Calculated properties

Formula & Space group & Case & Functional & Remark & Result & observed \\
\hline
Al$_2$Ga$_3$Ag$_6$ & R$\bar{3}$m & - & r2SCAN & - & Re ε$_r$ at 633 nm wavelength -22; imaginary part of the dielectric function at 633 nm 19 & - \\
ZnAmPO & R$\bar{3}$m & - & r2SCAN & - & EFG V$_{zz}$ (O) -0.78 ×10²¹ V/m²; asymmetry parameter of the electric field gradient at O 0.00; magnitude of the O quadrupole coupling constant 0.482 MHz; max. NQR freq. (O) 0.145 MHz & - \\
Ti$_2$SSe$_3$ & P$\bar{3}$m1 & - & r2SCAN+rVV10 & - & enthalpy of formation -1.38 eV/atom & - \\
NpAgTl$_2$Cl$_8$ & P2/m & - & r2SCAN+rVV10 & - & Fermi-level density of states g(E$_F$) in the presence of SOC 0.25 per eV per atom & - \\
antifluorite Mg$_2$Si & - & - & r2SCAN & without LO-TO splitting & top zone-centre optical mode 284 cm-1 & highest zone-centre phonon 266.9 cm⁻¹ (300 K, infrared-active TO mode) \\
Sb2Se3 & C2/m & - & r2SCAN+rVV10 & without LO-TO splitting & top zone-centre optical mode 209 cm-1 & Sb2Se3 (orthorhombic Pbnm, Pnma): highest zone-centre phonon 213.3 cm⁻¹ (single crystal, Raman spectroscopy) \\
GaAlB$_2$O$_6$ & R$\bar{3}$ & at 300 K & r2SCAN & - & lattice thermal conductivity (κ$_l$) along [100] 22 W/m-K; κ$_{lat}$ (b axis) 22 W/m-K; κ$_L$ along c 20 W/m-K & - \\
Al$_4$PdLaGe$_2$ & R$\bar{3}$m & - & r2SCAN & - & CIELAB lightness L* 78; CIELAB a* (+ red, − green) -2; b* 2; chroma C* 3 & - \\